Simulation summary

Ce3Na4PaTe8 [R-3m] by r²SCAN+rVV10 -> shortest Pa–Te distance 3.16 Å, shortest Ce–Te distance 3.20 Å, shortest Na–Te distance 3.23 Å
Au2Mg5Pd [Pbam] by DFT (r2SCAN) -> spectral reflectance R(λ) at 450 nm 70 %, spectral reflectance R(λ) at 550 nm 80 %, spectral reflectance R(λ) at 633 nm 83 %, spectral reflectance R(λ) at 650 nm 83 %
B5NiV3 [Cmcm] by DFT (r2SCAN) -> enthalpy of formation -0.7 eV atom⁻¹
Ag3Ba2Sr [P4/mmm] by DFT (r2SCAN) -> imaginary part of the dielectric constant due to interband transitions at 3 eV 8.7, imaginary part of the dielectric constant due to interband transitions at 5 eV 4.0
monoclinic O2Zr, point defect Sc(Zr) by PBE0 -> ε(0/1−) − Ev 0.97 eV
SbTb [Fm-3m] by r²SCAN+rVV10 -> plasma frequency ωp 2.48 eV, Fermi velocity vF (rms) 7.80 ×10⁵ m/s, figure of merit ρ0λ 63.7 ×10⁻¹⁶ Ω m²
LuO2Rb [R-3m] by DFT (r2SCAN) -> vibrational Helmholtz free energy at 50 K 45 meV/atom, vibrational Helmholtz free energy at 100 K 42 meV/atom, vibrational Helmholtz free energy at 200 K 27 meV/atom, vibrational Helmholtz free energy at 298 K 3 meV/atom, vibrational Helmholtz free energy at 600 K -112 meV/atom, vibrational Helmholtz free energy at 1000 K -321 meV/atom
LiLaNiSn [F-43m] by DFT (r2SCAN) -> Sn 5s orbital occupancy per atom 1.3, centre of gravity of the occupied Sn 5s states with respect to the top of the valence band -7.17 eV, Sn 5p orbital occupancy per atom 3.2, centre of gravity of the occupied Sn 5p states with respect to the top of the valence band -1.99 eV
LaSi2 on top of AlGaSb2(001) by DFT (r2SCAN) -> specific interfacial energy -0.57 J/m2
C-doped NiSi(100)/Si(111) interface (C on Si site), 1.3×10¹⁴ per cm² by DFT (r2SCAN) (remark: another sort of site lies lower; the contact is strongly strained; an idealized interface; this method failed its lab check) -> interface segregation energy E_seg with respect to bulk Si -0.33 eV, E_seg (relative to bulk NiSi) -2.27 eV, solute partitioning energy from silicon into NiSi 1.94 eV
orthorhombic perovskite FeO3Sm by AM05 (remark: in its own antiferromagnetic order; 4f moments left out) -> net spin moment 0.0 μB per atom; vs experimental value: saturation moment per atom 0.0082 μB (orthoferrite, in a saturating field, weak ferromagnetic moment of canted antiferromagnet)
Y2SeS2 [Immm] by hybrid DFT (HSE06) (remark: with a line 76% as strong at 308 cm⁻¹) -> HSE06 Raman shift of the most intense line above 50 cm⁻¹ 171 cm-1
GeScSe3 [R-3] by r²SCAN+rVV10 -> net spin moment 0.0 μB per atom
Mg2O14Sb3Y3 [R-3m], hole transport by r²SCAN with spin–orbit coupling -> max. power factor/τ (T = 300 K) 31 ×10¹⁰ W/(m K² s), max. power factor/τ (T = 600 K) 40 ×10¹⁰ W/(m K² s), max. power factor/τ (T = 900 K) 40 ×10¹⁰ W/(m K² s)
FeNi3Ge4 [Pm] by DFT (r2SCAN) -> bulk modulus B0 132 GPa
Na4O4Sn [Cmcm] by r²SCAN shifted to the HSE06 gap -> refractive index extrapolated to infinite wavelength 1.65, optical dielectric constant 2.73, refractive index at 589 nm 1.69, static electronic birefringence 0.042, birefringence at 589 nm 0.044, Abbe value 23
Ge3Ni2Zr3 [Cmcm] by DFT (r2SCAN) -> bulk modulus B0 156 GPa
AlFO [Pnma] by hybrid DFT (HSE06) -> optical dielectric constant 2.36, optical index n 1.54, optical birefringence 0.016, reflectivity below the band gap 0.045, electronic part of the polarisability (αel) 2.30 Å³ per formula unit
NaHg [Cmcm], at 3 GPa by DFT-PBEsol -> atomic volume 22 A^3/atom; vs experimental value: NaHg (Cmcm) at ambient pressure: volume 25.26 Å³/atom (diffraction)
Ni3Sb4Zr3 [I-43d] by DFT (r2SCAN) -> atomic volume 19 A^3/atom; vs experimental value: volume 18.60 Å³/atom (295 K, diffraction)
Ag7F12V [R-3] by DFT (r2SCAN) -> electron effective mass m* 14.00 m0
PdTi5 [P2/m] by hybrid DFT (HSE06) -> density of states within about 0.4 eV of the Fermi energy 0.852 states/eV per atom
N6Sc5Y [C2/m] by r²SCAN with spin–orbit coupling (remark: The undoped crystal's own electrons and holes change the coefficient by 10 μV/K or more up to 10¹⁹ per cm³ at 600 K and up to 10²⁰ at 900 K, and the second set's often at heavier doping and lower temperature too. Those values, of which some even have their sign reversed, hang on the gap, and on giving electrons and holes the same relaxation time. r2SCAN usually makes a gap too narrow. HSE06 gives these bands a gap of 0.94 eV) -> σ/τ in the direction of maximum conductivity at zero doping and T = 300 K 0.0021 ×10¹⁸ per Ω m s, σ/τ in the direction of maximum conductivity at zero doping and T = 600 K 0.24 ×10¹⁸ per Ω m s, σ/τ in the direction of maximum conductivity at zero doping and T = 900 K 1.5 ×10¹⁸ per Ω m s, relaxation-time-normalized conductivity at room temperature (undoped, second-highest principal value) 0.0021 ×10¹⁸ per Ω m s, relaxation-time-normalized conductivity at 600 K (undoped, second-highest principal value) 0.23 ×10¹⁸ per Ω m s, relaxation-time-normalized conductivity at 900 K (undoped, second-highest principal value) 1.4 ×10¹⁸ per Ω m s
AsBaBiO5 [P-1], at 300 K by DFT (r2SCAN) -> median MFP of heat-carrying phonons 27 nm, median group speed of heat-conducting phonon modes 2.1 km s⁻¹, median relaxation time τ of the heat carriers 12 ps
NaPbLaBr6 [P-31c] by hybrid DFT (HSE06) -> theoretical Eg 4.2 eV
ordered Sr0.5Ca0.5F2 [I4_1/amd] by DFT-PBEsol -> lowest ω_opt(Γ) (< 0 if imaginary) 112.8 cm-1, average electronic part of the relative permittivity 2.309, directionally averaged long-wavelength refractive index 1.520, double refraction (ne − no) -0.001
Br2O11Te4Zr2 [P-1] by r²SCAN+rVV10 -> electron effective mass along a direction 5° from [101] 1.2 m0, electron effective mass along a direction 3° from [1−1−1] 2.0 m0, electron effective mass along a direction 12° from [110] 5.0 m0
WTeS on MoSe2 by r²SCAN+rVV10 with HSE06 band edges (remark: this method failed a lab check: barrier for holes) -> valence band offset ΔEv (positive if lower in WTeS) 0.390 eV
BaO6SrWY [P-1] by hybrid DFT (HSE06) -> magnitude of the largest W magnetic moment within atomic spheres 0.41 Bohr magnetons
Fe7Pt3Ni2 [P2/m] by DFT-PBEsol -> lattice parameter a 5.143 Å, b-axis lattice constant 3.679 Å, c 8.169 Å
NpRh3Zn2 [P-3m1] by DFT (r2SCAN) -> plasma frequency ωp 3.54 eV, Fermi velocity vF (rms) 4.04 ×10⁵ m/s, figure of merit ρ0λ 17.5 ×10⁻¹⁶ Ω m², lowest Drude plasma frequency 3.45 eV, largest principal plasma frequency 3.71 eV, ρλ product along the best axis 15.2 ×10⁻¹⁶ Ω m²
melt-quenched amorphous Ge39Si13Se48 (at.%) by hybrid DFT (HSE06) (remark: a learned potential made the glass) -> theoretical E_gap (excl. tail states) 1.867 eV